Simulation summary

| compound | symmetry | case | experiment | theory | remark | atomic volume [Å3/atom] |
|---|---|---|---|---|---|---|
| Cu2Sb-type MnAlGe | - | - | volume 15.15 Å³/atom (diffraction) | HSEsol | doubtful | 16 |
| Ti3VO8 | C222 | ε_biax = -2.25% in the (100) plane | - | r2SCAN | - | 11 |
| Ti4Pd | I4/mmm | - | - | r2SCAN | - | 17 |
| TaBSe | R-3m | - | - | r2SCAN+rVV10 | - | 15 |
| Pt2NiZn | I4/mmm | spins alternating (110) planes | - | PBEsol | - | 13 |
| PdAu4 | Immm | - | - | PBEsol | - | 16 |
| Zn4OTe3 | P-43m | ε_biax = +1.5% in the (001) plane | - | PET-OMAD-S (machine-learned potential) | - | 23 |
| NaLiCdO2 | C2/m | ε_biax = +2.25% in the (001) plane | - | HSEsol | - | 13 |
| Fe3Ge | Immm | - | Fe3Ge (P63/mmc): volume 12.21 Å³/atom (diffraction) | r2SCAN | - | 12 |
| Ni2PtSi | Fmmm | - | - | r2SCAN | - | 12 |
| Mo2Co3Pt4 | C2/m | - | - | PET-OMat-S (machine-learned potential) | - | 14 |
| AlB2-type TiB2 | P6/mmm | +1.2% axial strain in the [11-20] direction | unstrained TiB2 (P6/mmm): volume 8.55 Å³/atom (diffraction) | PBEsol | - | 8 |
| Zr5NbZn4 | P4/mmm | - | - | r2SCAN | - | 19 |
| Ba2CuF6 | Cmce | - | volume 15.09 Å³/atom (diffraction) | r2SCAN+U | - | 15 |
| CuAu2Sn4 | C2/m | - | - | r2SCAN | - | 23 |
| C2F4 | P21/c | at 2 GPa | - | vdW-DF3-opt1 | - | 11 |
| Mg3O2Se | Immm | - | - | SevenNet-0 (machine-learned potential) | - | 14 |
| Sr2Ag3GaGe4 | P-4m2 | - | - | r2SCAN | - | 22 |
| Co3GaGe3 | F222 | - | - | r2SCAN | - | 14 |
| NbFeGe | P4/nmm | - | - | r2SCAN | - | 15 |
| Mn3Pd4Sn | Im-3m | - | - | r2SCAN | - | 16 |
| KCuH2 | I-42d | - | - | MS1 | - | 14 |
| elpasolite Cs2NaYbBr6 | - | - | - | r2SCAN+rVV10 | - | 35 |
| Ca2Bi2Te3SeBr2 | Cm | - | - | PET-OMat-S+D3(BJ) (machine-learned potential) | - | 34 |
| Na2ZnGeSe4 | I-4 | - | - | r2SCAN+rVV10 | - | 26 |
| stannite Ag2ZnSiSe4 | - | - | - | optPBE-vdW | - | 25 |
| TiWCo5RuAl4 | Pmmm | - | - | PBEsol | - | 12 |
| CaO | - | - | volume 13.92 Å³/atom (298 K, diffraction) | r2SCAN | - | 14 |
| delafossite CuInO2 | - | - | volume 13.60 Å³/atom (diffraction) | AM05 | - | 14 |
| Dy3Ru4Si12 | Cmce | - | - | r2SCAN | - | 16 |
| K2Fe2O(AsO4)2 | Pnma | - | - | r2SCAN+U | - | 15 |
| FeRuP3 | Pnma | - | - | r2SCAN+rVV10 | - | 13 |